First-principles data

crystal & space group & system & theory & remark & result & observed \\
\hline
Sr2MnSnSe5 & Cmc21 & - & r2SCAN+rVV10 & - & Bader volume averaged over Sr sites 19.5 Å^3; Bader volume averaged over Mn sites 14.5 Å^3; Bader volume averaged over Sn sites 17.7 Å^3; Bader volume averaged over Se sites 33.6 Å^3 & - \\
SrZn$_2$P$_2$ (0001)/cubic ZrO$_2$ (111) interface & - & - & r2SCAN+rVV10 with HSE06 band edges & - & band offset VBM(SrZn$_2$P$_2$) − VBM(ZrO$_2$) 3.65 eV; band offset CBM(SrZn$_2$P$_2$) − CBM(ZrO$_2$) 0.10 eV & - \\
rubidium iridium oxide Rb$_4$IrO$_4$ & #87 & (100) surface, 12.2 Å thick & MACE-MPA-0 (machine-learned potential) & not the ground state & γ$_{surf}$ 0.36 J/m^2 & - \\
CdCl2-type CoCl$_2$ & #166 & cell and atomic positions from r²SCAN+U+rVV10 & r2SCAN+U+rVV10 with independent particles and r2SCAN+U+rVV10's gap, at long wavelengths & - & refractive index 1.96; birefringence Δn 0.0742 & refractive index = 1.51 (at 630 nm) \\
zirconium platinum nickel silicide Zr$_2$PtNi$_3$Si$_4$ & #115 & - & r²SCAN & - & a 3.885 Å; c-axis length 9.347 Å; crystallographic density D$_x$ 7.838 g cm⁻³; average nearest-neighbor distance 2.391 Å & - \\
Al$_2$SSe$_2$ & #109 & - & r²SCAN & - & ΔH$_f$ -1.05 eV per atom & - \\
PbBa$_3$Br$_4$F$_4$ & #99 & - & r2SCAN+rVV10 & - & n(Ba 5p) per atom summed over filled states 6.0; barycentre of the filled part of the Ba 5p band referenced to the valence band edge E$_v$ -10.32 eV; n(Pb 6s) per atom summed over filled states 1.9; barycentre of the filled part of the Pb 6s band referenced to the valence band edge E$_v$ -5.61 eV; n(Pb 6p) per atom summed over filled states 0.9; barycentre of the filled part of the Pb 6p band referenced to the valence band edge E$_v$ -2.61 eV & - \\
tantalum sulfide TaS$_4$ & #15 & p-type transport & HSE06+SOC & - & thermoelectric power at 600 K and a carrier density of 1e+18 cm⁻³ 683 μV/K; thermoelectric power at 600 K and a carrier density of 1e+19 cm⁻³ 485 μV/K; thermoelectric power at 600 K and a carrier density of 1e+20 cm⁻³ 287 μV/K; thermoelectric power at 600 K and a carrier density of 1e+21 cm⁻³ 93 μV/K & - \\
sodium indium oxide Na$_5$InO$_4$ & #12 & - & HSE06 & - & ΔH$_f$ -1.30 eV per atom & - \\
Na4TeO5 & P-1 & (11-1) surface & r2SCAN+rVV10 & - & γ$_{surf}$ 0.76 J/m^2 & - \\
CoThBN & #129 & - & r²SCAN & - & DOS at the Fermi level 0.36 per eV per atom & - \\
Ga$_5$As$_3$S$_3$ & #25 & - & HSE06+SOC & - & undoped Seebeck coefficient α at 900 K (scattering rate ∝ DOS) -661 μV/K & - \\
intermetallic CaPt$_2$Al$_3$ & #12 & - & r²SCAN & - & DOS at the Fermi level 0.40 per eV per atom & - \\
La (001) deposited on rock salt-type HfN (001) & - & - & r2SCAN+rVV10 & - & work of separation 2.09 J/m^2; min(W$_{sep}$, 2γ_metal) 1.68 J/m^2; equilibrium contact angle 0 deg; equilibrium interface separation d$_{eq}$ 2.64 Å & - \\
titanium chromium silicide Ti$_3$Cr$_9$Si$_4$ & #6 & - & r²SCAN & - & energy above the convex hull 119 meV/atom; cohesive energy 4.24 eV per atom; crystallographic density D$_x$ 6.17 g cm⁻³ & - \\
lead zinc telluride Pb$_3$ZnTe$_4$ & #12 & - & GFN1-xTB (tight binding) & - & volume 28.8 Å³/atom & - \\
C$_6$H$_2$PO$_2$F$_5$ & #4 & - & r2SCAN+rVV10 & - & n(O 2p) per atom summed over filled states 5.0; barycentre of the filled part of the O 2p band referenced to the valence band edge E$_v$ -3.32 eV; n(F 2p) per atom summed over filled states 5.2; barycentre of the filled part of the F 2p band referenced to the valence band edge E$_v$ -6.01 eV & - \\
Zr$_{10}$GeBi$_6$ & #162 & - & r²SCAN & - & real part of the dielectric function at 633 nm 1.8; imaginary part of the dielectric function at 633 nm 19 & - \\
PrCu2In & Fm-3m & - & r2SCAN, from the optical spectrum & - & free-carrier plasma frequency ω$_p$ 4.30 eV & - \\
amorphous Si4O5N2 & - & F on N's site & HSE06 & this method failed its lab check in oxides; a learned potential made the glass; HSE06 spreads holes too much in silica & standard deviation of the (+2/0) trap level above E$_V$ among sites 0.59 eV & - \\
gurimite (V$_2$Ba$_3$O$_8$) & - & - & r²SCAN & - & volume 15.9 Å³/atom & volume = 15.79 Å³/atom (diffraction) \\
cubic Sc$_2$O$_3$ & #206 & Si-N pair (SiSc–NO) & HSE06 & - & metastable acceptor level (1-/0) above E$_v$ 5.40 eV; metastable acceptor level (1-/0) below E$_c$ 0.30 eV; metastable double acceptor level (2-/1-) above E$_v$ 5.04 eV; metastable double acceptor level (2-/1-) below E$_c$ 0.65 eV & - \\
Ru (0001) deposited on HfO$_2$ (110) (polar orthorhombic hafnia type) & - & - & r2SCAN+rVV10 & - & equilibrium interface separation d$_{eq}$ 2.08 Å & - \\
intermetallic Cu$_5$Au$_4$ & #139 & - & r²SCAN & - & n(Cu 3d) per atom summed over filled states 9.8; occupied Cu 3d band centre relative to E$_F$ -2.62 eV; n(Au 5d) per atom summed over filled states 9.7; occupied Au 5d band centre relative to E$_F$ -4.85 eV & - \\